First-principles data

formula  space group  case  experiment  method  mean atomic volume [Å^3/atom]
AlK$_3$P$_2$  Ibam  -  AlK3P2 (P-1): volume = 29.67 Å³/atom (diffraction)  DFT-r2SCAN  28.9
Ni$_3$Mo  Pmmn  -  volume = 11.90 Å³/atom (diffraction)  DFT-r2SCAN  11.6
LiC$_5$O$_4$N$_2$H$_3$·H$_2$O  P1  -  volume = 9.52 Å³/atom (110 K, diffraction)  HSE06+D3  9.5
alpha-Ti  P63/mmc  -0.8% biaxial strain in the (0001) plane  unstrained Ti (P63/mmc): volume = 17.64 Å³/atom (diffraction)  DFT-PBE  17.2